Crystal, Space group, Case, Theory, Remark, Result, experimental value
ZrCuZn, P-6m2, -, DFT (r2SCAN), -, Re ε_r at 633 nm wavelength -12; ε″(633 nm) 30, -
YFeGe, I4/mmm, -, hybrid DFT (HSE06), -, calculated band-gap energy 0.00 eV, -
L21 Ni2NbSn(111) surface, -, Sn termination above Ni, DFT (r2SCAN), -, vacuum work function 4.55 eV, -
ZnF2·4H2O, Pca2_1, -, r2SCAN+rVV10, -, m*_DOS (electrons) 0.50 mₑ; N_c at 300 K 8.9e+18 cm^-3; E_CB2 − E_CB1 0.92 eV; m_h* 7.1 mₑ; effective hole mass for density of states calculations 11 mₑ; valence band effective density of states N_v at 300 K 8.7e+20 cm^-3, -
trirubidium phosphide, P6_3/mmc, -, MACE-MPA-0 (machine-learned potential), -, average volume per atom 41.0 Å3/atom, -
CaIrO3-type sodium nickel trifluoride, -, -, a study of an altermagnet's splitting in HSE06 (with r2SCAN's k-mesh correction), from a coarse k-mesh, HSE06-calculated average altermagnetic (AM) splitting of opposite-spin bands 0.002 eV, -
CaRhIn2, Cmcm, -, DFT (r2SCAN), "metallic, and in good metals electrons carry most of the heat", "Pugh ratio (K/G) 2.77; longitudinal elastic wave velocity (v_l) 3.88 km s⁻¹; transverse sound velocity 1.92 km s⁻¹; average acoustic velocity 2.15 km s⁻¹; θ_Debye 228 K; κ_L,min 0.54 W m⁻¹ K⁻¹", -
BaNbO3, P6_3/mmc, -, r2SCAN+SOC, "The undoped crystal's own electrons and holes change the coefficient by 10 μV/K or more up to 10¹⁹ per cm³ at 300 K, up to 10²⁰ at 600 K and up to 10²⁰ at 900 K, and the second set's often at heavier doping and lower temperature too. Those values hang on the gap, and on giving electrons and holes the same relaxation time. r2SCAN usually makes a gap too narrow. HSE06 gives these bands a gap of 0.84 eV", intrinsic conductivity per unit relaxation time (σ/τ) at T = 300 K 0.52 ×10¹⁸ per Ω m s; intrinsic conductivity per unit relaxation time (σ/τ) at T = 600 K 3.1 ×10¹⁸ per Ω m s; intrinsic conductivity per unit relaxation time (σ/τ) at T = 900 K 7.2 ×10¹⁸ per Ω m s, -
iron monosilicide, P6/mmm, fixed FeGe cell, MACE-MPA-0 (machine-learned potential), -, lowest optical-branch frequency at the BZ center (negative for an imaginary mode) 52.56 cm⁻¹, -
Mg2TeS, P3m1, S vacancy, r2SCAN+rVV10 with HSE06 band edges, further charges may be stable, (+2/0) charge transition level above the VBM 1.11 eV; (+2/0) charge transition level below the CBM 1.28 eV, -
anti-Ruddlesden-Popper Sr4P2O, -, valence-band holes, r2SCAN+SOC, -, maximum S²σ/τ at 300 K 14 ×10¹⁰ W/(m K² s); maximum S²σ/τ at 600 K 35 ×10¹⁰ W/(m K² s); maximum S²σ/τ at 900 K 50 ×10¹⁰ W/(m K² s), -
BaGeWO6, P-31c, -, DFT (r2SCAN), has imaginary modes; without LO-TO splitting, highest-frequency Γ mode without LO–TO splitting 807 cm⁻¹, -
cotunnite HfO2, Pnma, -, DFT (r2SCAN), -, average volume per atom 9.9 Å3/atom, HfO2 (P21/c): volume = 11.53 Å³/atom (diffraction)
Ta2Nb2Mn, I4/mmm, -, DFT (r2SCAN), -, average volume per atom 16.4 Å3/atom, -
ZrP2Se6, R3, -, r2SCAN and r2SCAN+rVV10, signs depend on the cell's orientation, electrooptic constant r22 -2.43 pm/V; electrooptic constant r33 -0.36 pm/V; electrooptic constant r41 0.35 pm/V; electrooptic constant r11 -0.19 pm/V; electrooptic constant r51 0.11 pm/V; electrooptic constant r13 0.10 pm/V, -
LiSi2N3, Cmc2_1, -, DFT (r2SCAN), -, mass per unit volume 3.00 g/cm^3; energy relative to the most stable decomposition products -108 meV atom⁻¹; cohesive energy (E_coh) 5.54 eV atom⁻¹, -